- Ga4InNAs4 (#160): r2SCAN cell parameter a 3.918 angstrom, lattice constant c 47.84 angstrom, crystal density 5.541 g/cm3, mean nearest-neighbour distance 2.316 angstrom
- Al4SrO7 (#15), Mn incorporated on the Al sublattice (site 1 of 2), 1-in-8 replacement: HSE06 cell parameter a 13.28 angstrom, b 9.138 angstrom, lattice constant c 5.492 angstrom, average of the 4 shortest interatomic distances from the doping site 1.928 angstrom, volumetric strain based on volume per atom 0.459 %
- Co4Nb3TaP4 (#6): r2SCAN cell parameter a 6.101 angstrom, b 3.573 angstrom, lattice constant c 6.908 angstrom, crystal density 9.033 g/cm3, mean nearest-neighbour distance 2.337 angstrom, β angle of the conventional unit cell 90.03 °
- ZrSi2 (#15), vanadium incorporated on the Zr sublattice, 1-in-10 replacement: r2SCAN cell parameter a 3.665 angstrom, b 14.71 angstrom, lattice constant c 3.648 angstrom, average of the 10 shortest interatomic distances from the doping site 2.716 angstrom, volumetric strain based on volume per atom -2.139 %
- bytízite (Cu3SbSe3): PBE cell parameter a 8.092 angstrom, b 10.658 angstrom, lattice constant c 6.932 angstrom [expt.: a = 7.987, b = 10.614, c = 6.837 Å (diffraction, on the paper's own axes)]
- PtHf6Se2 (#157), P incorporated on the Se sublattice, 1-in-12 replacement: r2SCAN cell parameter a 7.452 angstrom, lattice constant c 3.631 angstrom, average of the 9 shortest interatomic distances from the doping site 2.793 angstrom, volumetric strain based on volume per atom -0.321 %
- ZnSnS2 (#160), biaxially strained by +1.5% in the (0001) plane: r2SCAN+rVV10 cell parameter a 3.863 angstrom, lattice constant c 22.99 angstrom, crystal density 4.162 g/cm3, mean nearest-neighbour distance 2.436 angstrom, minimum first-shell distance around S 2.263 angstrom, longest S–neighbour distance in the first coordination sphere 2.609 angstrom
- orthorhombic BaBr2: r2SCAN cell parameter a 8.319 angstrom, b 4.991 angstrom, lattice constant c 9.986 angstrom [expt.: a = 8.276, b = 4.956, c = 9.919 Å (quoted from Brackett et al., on the paper's own axes)]
- C4F6 (#166): HSE06+D3 cell parameter a 7.751 angstrom, lattice constant c 8.023 angstrom, crystal density 1.934 g/cm3, mean nearest-neighbour distance 1.312 angstrom, minimum first-shell distance around C 1.192 angstrom, longest C–neighbour distance in the first coordination sphere 1.459 angstrom
- CuIn2Bi (R3m), at 1.5 GPa: r2SCAN cell parameter a 4.349 angstrom, lattice constant c 17.65 angstrom, crystal density 8.653 g/cm3, mean nearest-neighbour distance 2.725 angstrom, minimum first-shell distance around Bi 2.792 angstrom, longest Bi–neighbour distance in the first coordination sphere 3.188 angstrom
- Hf4ZnGaN2 (P-6m2), +3% uniaxial strain along [11-20]: r2SCAN cell parameter a 3.223 angstrom, lattice constant c 13.62 angstrom, crystal density 11.69 g/cm3, mean nearest-neighbour distance 2.378 angstrom, minimum first-shell distance around N 2.208 angstrom, longest N–neighbour distance in the first coordination sphere 2.263 angstrom
- Hg6Cs2S7 (#102): HSEsol cell parameter a 13.944 angstrom, lattice constant c 4.149 angstrom [expt.: a = 13.958, c = 4.159 Å (tetragonal)]
- C11b PdTi2, Ta incorporated on the Ti sublattice, 1-in-18 replacement: r2SCAN cell parameter a 3.104 angstrom, lattice constant c 9.972 angstrom, average of the 14 shortest interatomic distances from the doping site 2.945 angstrom, volumetric strain based on volume per atom 0.511 %
- IrLaAs (#109): r2SCAN cell parameter a 4.220 angstrom, lattice constant c 14.94 angstrom, crystal density 10.14 g/cm3, mean nearest-neighbour distance 2.710 angstrom, minimum first-shell distance around La 3.208 angstrom, longest La–neighbour distance in the first coordination sphere 3.314 angstrom
- YRuIr (Imma), -3.6% biaxial strain in the (001) plane: r2SCAN cell parameter a 4.976 angstrom, b 5.215 angstrom, lattice constant c 8.038 angstrom, crystal density 12.17 g/cm3, mean nearest-neighbour distance 2.692 angstrom, minimum first-shell distance around Ru 2.488 angstrom
- ZnNd2BaO5 (#140): LDA cell parameter a 6.653 angstrom, lattice constant c 11.371 angstrom [expt.: a = 6.76, c = 11.546 Å (tetragonal, x-ray powder Rietveld refinement)]
- C4H4N2O3 (#2), at 6 gigapascals: HSE06+D3 cell parameter a 4.301 angstrom, b 6.780 angstrom, lattice constant c 6.707 angstrom, crystal density 2.188 g/cm3, mean nearest-neighbour distance 1.121 angstrom, minimum first-shell distance around N 1.036 angstrom [expt.: C4H4N2O3 (P-1): a = 4.62, b = 7.049, c = 7.345 Å (single crystal, 150 K, single-crystal X-ray diffraction, on the paper's own axes)]
- ordered PbGe0.25Sn0.75 (#35), [001] axis strained uniaxially by +2.4%: r2SCAN cell parameter a 9.227 angstrom, b 9.352 angstrom, lattice constant c 6.882 angstrom, crystal density 7.033 g/cm3, mean nearest-neighbour distance 2.811 angstrom, minimum first-shell distance around Pb 2.797 angstrom
- ZrHf3S7Se (#156), Sn incorporated on the Hf sublattice (site 2 of 3), 1-in-12 replacement: r2SCAN+D3(BJ) cell parameter a 3.661 angstrom, lattice constant c 23.69 angstrom, average of the 6 shortest interatomic distances from the doping site 2.632 angstrom, volumetric strain based on volume per atom 0.517 %
- BaZnOS (Cmcm): r2SCANh cell parameter a 3.954 angstrom, b 12.882 angstrom, lattice constant c 6.117 angstrom [expt.: a = 3.962, b = 12.854, c = 6.117 Å (240 K, diffraction, on the paper's own axes)]
- ordered Ga0.5Al0.5Sb (#122), Ti incorporated on the Al sublattice, 1-in-10 replacement: r2SCAN cell parameter a 6.177 angstrom, lattice constant c 12.29 angstrom, average of the 4 shortest interatomic distances from the doping site 2.725 angstrom, volumetric strain based on volume per atom 0.532 %
- CdPbSeTe (#1): rVV10 cell parameter a 4.480 angstrom, b 9.921 angstrom, lattice constant c 10.18 angstrom
- ZnGeP2 (#39): r2SCAN cell parameter a 7.691 angstrom, b 7.699 angstrom, lattice constant c 10.78 angstrom, crystal density 4.160 g/cm3, mean nearest-neighbour distance 2.313 angstrom [expt.: ZnGeP2 (chalcopyrite, I-42d): density 4.17 g/cm³]
- Al3Ni5 (#65): r2SCAN cell parameter a 6.563 angstrom, b 7.401 angstrom, lattice constant c 3.732 angstrom, crystal density 6.860 g/cm3, mean nearest-neighbour distance 2.428 angstrom [expt.: density 6.7 g/cm³]
- PtAu5 (C2/m), at 12 GPa: r2SCAN cell parameter a 9.398 angstrom, b 2.859 angstrom, lattice constant c 7.942 angstrom, crystal density 20.27 g/cm3, mean nearest-neighbour distance 2.808 angstrom, minimum first-shell distance around Pt 2.799 angstrom
- VS2H (#160), [1-100] axis strained uniaxially by +1%: HSE06+D3 cell parameter a 3.111 angstrom, lattice constant c 18.93 angstrom, crystal density 3.668 g/cm3, mean nearest-neighbour distance 2.072 angstrom, minimum first-shell distance around V 1.785 angstrom, longest V–neighbour distance in the first coordination sphere 1.801 angstrom
- Bi3TeSe3 (#11), Mo incorporated on the Bi sublattice (next to 4 Se and 2 Te), 1-in-12 replacement: r2SCAN cell parameter a 9.195 angstrom, b 4.124 angstrom, lattice constant c 12.02 angstrom, average of the 6 shortest interatomic distances from the doping site 2.771 angstrom, volumetric strain based on volume per atom -1.392 %
- IrSc3O (#63), Se incorporated on the O sublattice, 1-in-6 replacement: r2SCAN cell parameter a 3.420 angstrom, b 11.37 angstrom, lattice constant c 8.760 angstrom, average of the 6 shortest interatomic distances from the doping site 2.561 angstrom, volumetric strain based on volume per atom 5.642 %
- GaLa2N3 (#15), Zn incorporated on the Ga sublattice, 1-in-4 replacement: r2SCAN cell parameter a 5.696 angstrom, b 10.99 angstrom, lattice constant c 11.97 angstrom, average of the 4 shortest interatomic distances from the doping site 2.016 angstrom, volumetric strain based on volume per atom -0.032 %
- RhIr2Nb (#123): r2SCAN cell parameter a 3.896 angstrom, lattice constant c 3.874 angstrom
- Ba2Cu2AsSbF2 (P4mm): r2SCAN cell parameter a 4.326 angstrom, lattice constant c 9.262 angstrom, crystal density 6.096 g/cm3, mean nearest-neighbour distance 2.564 angstrom
- 4H-SiC, biaxially strained by -1% in the (11-20) plane: r2SCAN cell parameter a 3.056 angstrom, lattice constant c 9.973 angstrom, crystal density 3.280 g/cm3, mean nearest-neighbour distance 1.870 angstrom, minimum first-shell distance around Si 1.869 angstrom, longest Si–neighbour distance in the first coordination sphere 1.879 angstrom [expt.: unstrained SiC (4-layer polytype, P63mc): density 3.2 g/cm³ (ceramic, sintered, mixed 4H/6H, powder with 1.69 wt% O); unstrained SiC (4H, P63mc): a = 3.08 Å (may contain about 1 at% Al, X-ray diffraction)]